the lithium palladium chloride Li2PdCl6 (#148) was studied in vdW-DF-cx, where its D_calc equals 2.98 g/cc and its E_hull (compound itself excluded from the hull) equals 45 meV per atom. Within PET-OMAD-S (machine-learned potential), the titanium molybdenum ruthenium carbide TiMo2RuC2 (#44) is found to have a Debye temperature from elastic constants of 526.9 K. NiPt3Al4 (Im-3m) was studied in PET-OMAD-S (machine-learned potential), where its atomic volume equals 13.8 Å³/atom. Within DFT (LDA), LiPdIn2 intermetallic (#225) is found to have a density of states N(E) averaged over approximately E_F ± 0.2 eV of 0.247 states/eV per atom and a mean carrier speed at the Fermi energy of 10.76 10⁵ m/s. Within DFT-HSE06, As2S3 (#185) is found to have a theoretical VBM–CBM gap of 2.06 eV. In the lab, As2S3 (amorphous) shows an optical gap of 2.4 eV (optical absorption and photoconductivity). CsCl-type LiAg was studied in DFT-PBE (remark: doubtful), where its mean carrier speed at the Fermi energy equals 8.762 10⁵ m/s. the magnesium tantalum nitride MgTaN2 (#194) was studied in r2SCAN, from the optical spectrum, where its intraband plasma frequency equals 3.61 eV. Within PET-MAD-S 1.6+D3(BJ) (machine-learned potential), rhombohedral perovskite KNbO3 (-0.75% biaxial strain in the (0001) plane) is found to have a κ_l,avg (300 K) of 9.120 W/m-K, a κ_lat ⊥ c at 300 K of 9.130 W/m-K, a c-axis lattice thermal conductivity at 300 K of 9.099 W/m-K and an orientation-averaged phonon thermal conductivity at 300 K for isotopically pure material of 9.183 W/m-K. Experimentally, unstrained KNbO3 (orthorhombic, Amm2) has a thermal conductivity of 4 W/(m K). Within GW (G0W0@PBE), stishovite (SiO2) is found to have a theoretical smallest valence-to-conduction band gap at the same k-point of 8.323 eV. Experimentally, SiO2 (P42/mnm) has an optical gap of 8.75 eV (single crystal, 290 K, optical absorption threshold). Within DFT-r2SCAN, the thorium hafnium nitride ThHfN2 (#166) is found to have an atomic volume of 14.1 Å³/atom. Within DFT-HSE06, Li2PbGe (Fm-3m) is found to have a theoretical VBM–CBM gap of 0.00 eV. Within DFT-r2SCAN, Sc4NiC2O (#51) (no spin) is found to have an atomic volume of 13.7 Å³/atom. CsCl-type LuAu (+1.5% biaxial strain in the (001) plane) was studied in DFT-r2SCAN, where its basal-plane ρ_e-ph at 300 K equals 18.93 uOhm cm, its phonon contribution to the c-axis resistivity at 300 K equals 19.17 uOhm cm, its electron-phonon coupling strength λ equals 0.506 and its conduction-electron mean free path at 300 K equals 6.055 nm. BaGeP2S6 (#4) was studied in r2SCAN, of the electrons alone, at long wavelengths, where its optical birefringence equals 0.286 and its RI equals 2.325. PmAu5Zn intermetallic (#129) was studied in DFT-r2SCAN (remark: 4f moments left out), where its magnetization M equals 0.00 μB per atom. the europium lutetium silver telluride EuLuAgTe3 (#63) was studied in r2SCAN+rVV10, where its bulk modulus B_0 equals 44 GPa. ScPt2 intermetallic (#227) was studied in DFT (LDA), where its atomic volume equals 16.7 Å³/atom. Within r2SCAN+U, Li3Ni5FeO9 (Imm2) is found to have a largest local moment of 3.95 μB, a μ_0M_s of 0.22 T, an abs(P(E_F)) of 100 % and an E(lowest non-FM order) − E(FM) of -21 meV per magnetic atom. Within DFT-PBE, MgCu5Al2 (P4/mmm) is found to have an atomic volume of 13.4 Å³/atom. Within r2SCAN+rVV10, the calcium magnesium phosphide Ca2MgP2 (#62) (remark: without LO-TO splitting) is found to have an ω_max(Γ) of 368 cm-1. Within DFT-PBE, Au Σ5(310) GB + Zr is found to have a grain boundary energy (GBE) of 0.108 J m-2, a separation work of 1.56 J m-2, a segregation energy E_seg of the most weakly bound solute atom of -0.539 eV and a grain boundary expansion of 1.18 Å. MgPdAl intermetallic (#62) was studied in DFT-r2SCAN, where its theoretical VBM–CBM gap equals 0.00 eV. HfPd intermetallic (#221) was studied in DFT-PBE, where its bulk modulus B_0 equals 151 GPa. KO3Cl phase II (R3m) (on the lattice of KO3Br) was studied in HSE06@PBE, where its theoretical VBM–CBM gap equals 6.84 eV. Experimentally, unstrained KO3Cl (P21/m) has a band gap of 8.0 eV (reflection and photoemission yield spectra).